Q: What does r2SCAN give for B2 iron monoaluminide (-0.8% biaxial strain in the (111) plane) (remark: doubtful: the cell's symmetry or starting geometry may have kept it from a lower structure)?
A: The average DOS within approximately ±0.2 eV of the Fermi level is 1.121 states/eV per atom, the mean Fermi speed is 3.075 10⁵ m/s, the spin polarisation of the electronic states near the Fermi level is -67.48 %, the largest local magnetic moment (spin contribution) is 2.082 μB, the energy difference ΔE with respect to the unstrained lattice is -10.41 meV per atom and the average in-plane stress (tensile positive) is 0.654 GPa.
In experiments on unstrained FeAl (Pm-3m), the ordered moment is 0 μB (for Fe).

Task: estimate the r2SCAN result for IrPt2Ga8 (space group C2/m, no. 12).
Answer: ρλ figure of merit along the worst transport axis 22.2 ×10⁻¹⁶ Ω m²

Q: What does a fit to the RPA's screening (on r²SCAN's bands) give for CaSc2O4 (space group Pnma)?
A: The screening parameter is 1.46 Å⁻¹.

Q: What does BEEF-vdW give for YAG (YAG)?
A: The lattice parameter a is 12.135 Å.
In the lab, it shows a = 12.01 Å (garnet, 298 K).

Q: What does r2SCAN give for LaIr3Pt2 (space group P6/mmm)?
A: The calculated band gap in the presence of spin-orbit coupling is 0.00 eV.

Task: estimate the r²SCAN+rVV10 result for monoclinic alumina(100) on fcc rhodium(110) (remark: an idealized interface; this method failed its lab check).
Answer: reciprocal of the relaxed-ion interface capacitance per unit area 0.3 m²/F and relaxed-ion interfacial contribution to the equivalent oxide thickness 0.1 Å

Task: estimate the MACE-MPA-0 (machine-learned potential) result for TaNbS5 (space group P4/nmm, no. 129) (remark: doubtful: it relaxed to a cell whose proportions differ from the given one's by over 8%).
Answer: cell volume per atom 27.4 Å3/atom

Task: estimate the r2SCAN result for Li2NbVS4 (space group P-6m2, no. 187).
Answer: Curie–Weiss temperature -1480 K